Simulation summary

1. Ho1 Os2 Si2 (I4/mmm): DFT-r2SCAN (remark: 4f levels left out) computed E_g (with SOC) 0.00 eV
2. Be1 Ce1 N3 Pu1 (P2_1/m): DFT-r2SCAN computed E_g (with SOC) 0.00 eV
3. (TaxNb1−x)2O5 (x = 0.375) (C2/c), disordered solid solution: DFT-HSE06 computed E_g (with SOC) 4.24 eV, computed E_g^dir 4.45 eV, computed band-gap bowing 0.51 eV
4. Ge1 Pd4 Sb3 Sr2 (P-4m2): DFT-r2SCAN computed E_g (with SOC) 0.00 eV
5. SnxZr1−xO2 (x = 0.929) (P4_2/mnm), disordered solid solution: DFT-HSE06 computed E_g (with SOC) 3.09 eV, computed band-gap bowing -0.98 eV
6. Cs2 Rb1 Sb2 Sn1 (Ibam): DFT-HSE06 computed E_g (with SOC) 0.00 eV
7. SrAu5Al (I-4m2): DFT-r2SCAN computed E_g (with SOC) 0.00 eV
8. In2 Yb1 (P6_3/mmc): DFT-r2SCAN computed E_g (with SOC) 0.00 eV
9. Hf1 Mg14 Zn1 (Amm2): DFT-r2SCAN computed E_g (with SOC) 0.00 eV
10. Hf2 N2 Te1 (P-3m1): DFT-HSE06 computed E_g (with SOC) 0.00 eV
11. Al1 Au1 Zr1 (P-62m): DFT-r2SCAN computed E_g (with SOC) 0.00 eV
12. Cl12 Mn3 Rb4 Sn1 (Im-3m): DFT-HSE06 computed E_g (with SOC) 3.56 eV
13. Au1 In1 Ti4 (Cmmm): DFT-r2SCAN computed E_g (with SOC) 0.00 eV
14. La6 Pt1 S2 Se3 (C2/m): DFT-HSE06 computed E_g (with SOC) 0.00 eV
15. Au3 Ca2 Ga4 Sb1 (P-4m2): DFT-r2SCAN computed E_g (with SOC) 0.00 eV
16. SnS1−xSex (x = 0.9) (Pnma), disordered solid solution: DFT-HSE06 computed E_g (with SOC) 1.05 eV, computed E_g^dir 1.32 eV, computed band-gap bowing -0.12 eV [lab value: undoped SnS0.1Se0.9 (alloy, orthorhombic layered, Pnma): band gap = 0.86 eV (diffuse reflectance UV-Vis spectroscopy)]
17. BxSb1−xN (x = 0.964) (P6_3/mmc), disordered solid solution: DFT-HSE06 (remark: The cell didn't keep the structure that is given, since its atoms moved up to 1.2 Å from their sites, so its values are those of a distorted form) computed E_g (with SOC) 4.61 eV
18. Ce1 Li3 Se6 Th2 (C2/m): DFT-r2SCAN computed E_g (with SOC) 0.00 eV
19. K3Ca2PtO6 (C2/m): DFT-r2SCAN computed E_g (with SOC) 0.08 eV
20. Au1 Sr2 Te1 (Cmcm): r²SCAN+rVV10 computed E_g (with SOC) 0.00 eV
21. Al1 Hf1 Nb2 (P4/mmm): DFT-r2SCAN computed E_g (with SOC) 0.00 eV
22. (GaxLu1−x)2O3 (x = 0.979) (C2/m), disordered solid solution: DFT-HSE06 computed E_g (with SOC) 4.07 eV, computed E_g^dir 4.19 eV
23. Sc4W2Zn3C3 (C2/c): DFT-r2SCAN computed E_g (with SOC) 0.00 eV
24. As1 Cu12 S16 Sb3 (Amm2): DFT-r2SCAN computed E_g (with SOC) 0.00 eV